TeO3 [R-3c]
functional: r2SCAN+D4
enthalpy of formation: -0.99 eV/atom
lab value: formation enthalpy -348 kJ/mol (298 K)

cubic CsRuF3 [#221]
functional: DFT-HSE06
theoretical lowest direct bandgap: 2.79 eV

dolomite CaMgC2O6 [R-3]
functional: TPSS
theoretical smallest valence-to-conduction band gap at the same k-point: 5.757 eV

YRuB2 [Pnma]
functional: DFT-r2SCAN
K_0: 191 GPa
shear modulus G: 115 GPa
Young modulus: 288 GPa

monoclinic ThCBr [#12]
functional: r2SCAN+rVV10
layer exfoliation energy: 15.0 meV/Å^2

CsCl-type MgAu
functional: PBEsol with the coupling to phonons
electronic heat capacity coefficient γ_el: 1.79 mJ/(mol K²)

trigonal ordered SiI0.5Cl0.5 [#156]
functional: r2SCAN+rVV10
total magnetic moment per atom: 0.00 μ_B/atom

cubic K3AuO [#221]
functional: PBE0@PBE
theoretical energy gap: 2.59 eV

Ti2SnSb3 [Fmm2]
functional: DFT-r2SCAN
D_calc: 7.39 g/cm3
energy relative to competing phases: 34 meV per atom
atomisation energy per atom: 3.74 eV/atom
density of states at the Fermi level: 0.58 per eV per atom

cubic TcBe2 [#227]
functional: DFT-PBE
D_calc: 6.58 g/cm3
energy relative to competing phases: 8 meV per atom
atomisation energy per atom: 5.17 eV/atom
density of states at the Fermi level: 0.44 per eV per atom

rhombohedral ordered Mg0.5Zn0.5O [#166], -1% uniaxial strain along [1-100]
functional: rigid-ion Morse (force field)
lowest ω_opt(Γ) (< 0 if imaginary): 194.1 cm-1

monoclinic LiP [#14]
functional: DFT-r2SCAN
D_calc: 2.01 g/cm3
energy relative to competing phases: -8 meV per atom
atomisation energy per atom: 3.09 eV/atom
lab value: density 2.022 g/cm³ (LiAs type, single crystal, X-ray density, X-ray diffraction)

hexagonal CuRhO2 [#194], temperature: 300
functional: DFT-r2SCAN
LTC in the direction of easiest heat flow at 300 K from the phonon Boltzmann equation at the r2SCAN level: 86.60 W/m-K
direction-averaged phonon thermal conductivity of the isotopically pure crystal at 300 K from the Boltzmann transport equation with r2SCAN: 88.30 W/m-K
four-phonon scattering fraction for heat-carrying modes at 300 K from the Boltzmann transport equation with r2SCAN: 13 %
phonon MFP at 50% of cumulative κ_L at 300 K from the Boltzmann transport equation with r2SCAN: 126.6 nm
lattice contribution to the thermal conductivity along a at 300 K (Boltzmann transport, r2SCAN functional): 83.99 W/m-K
lattice thermal conductivity along the b axis at 300 K (BTE, r2SCAN): 83.99 W/m-K

rhombohedral LiScS2 [#166], at 8 GPa
functional: DFT-PBEsol
electron effective mass m*: 0.42 mₑ

cubic LiRuGa2 [#225]
functional: DFT (LDA)
V/N: 12.9 A^3/atom
lab value: volume 14.03 Å³/atom (diffraction)

A15 Nb3Sn
functional: DFT-PBE
remark: doubtful: it includes the strain energy of another functional's geometry
enthalpy of formation: -0.18 eV/atom
lab value: NbSn0.3333 (alloy, Pm-3n): formation enthalpy -21.59 kJ/mol, or -0.1678 eV/atom (298 K, Knudsen effusion mass spectrometry at high temperature)